DFT results

Q: What does r2SCAN give for RbScF4 (Cmcm)?
A: The ΔE_f is -3.88 eV per atom.

Task: estimate the r2SCAN result for Sr3O(CO4) (I4/mcm).
Answer: electron effective mass in the ab plane 5.2 mₑ and electron effective mass along [001] 1.1 mₑ

In experiments on Ti2Ga (P63/mmc), the formation enthalpy is -117 kJ/mol (powder, 298 K, direct synthesis calorimetry).
Q: What does AM05 give for Ti2Ga (P6_3/mmc)?
A: The ΔE_f is -0.44 eV per atom.

Q: What does r2SCAN+rVV10 give for Cmcm ZrGe2(010) on I41/a SrMoO4(001)?
A: The minimum interfacial distance is 2.06 Å and the interface dipole Δ is 0.176 eV.

Q: What does r2SCAN give for Y4RhSb (P2_1/m)?
A: The bare Drude plasma energy is 1.83 eV, the lowest bare plasma energy over all polarisations is 1.46 eV, the lowest plasmon energy is 13.26 eV, the solar energy absorption of an opaque layer is 50 %, the luminous transmittance of a 10 nm thick film is 35 % and the energy width ΔE of the hyperbolic window is 0.00 eV.

Task: estimate the r2SCAN result for MgInCrS4 (Imma).
Answer: mean net atomic charge of Mg from Bader analysis 1.68 e, mean net atomic charge of In from Bader analysis 1.47 e, mean net atomic charge of Cr from Bader analysis 1.46 e and mean net atomic charge of S from Bader analysis -1.15 e

Q: What does r2SCAN give for Gd2Zn(SO4)2(TeO3)2 (P-1) (at 300 K)?
A: The cutoff frequency for 50% of the phonon heat transport is 39 cm^-1.

Q: What does r2SCAN give for a (210) slab of AgO2 (P4_2/mnm)?
A: The vacuum work function is 6.33 eV.

Task: estimate the HISS result for a (10-10) slab of Cu3Sn2Bi (P6_3/mmc) (7.3 Å film) (remark: doubtful).
Answer: vacuum work function 4.51 eV

Q: What does r2SCAN give for RhPdPtCu (P4mm)?
A: The density of states at the Fermi energy is 0.60 per eV per atom.

Task: estimate the r2SCAN result for Mg8RuIr2 (Immm).
Answer: calculated band gap with SOC 0.00 eV

Task: estimate the r2SCAN result for CsK2PdF5 (P4/mbm).
Answer: energy above the ground-state hull 0.0 meV atom⁻¹, cohesive energy (E_coh) 3.73 eV per atom and mass density 4.12 g/cc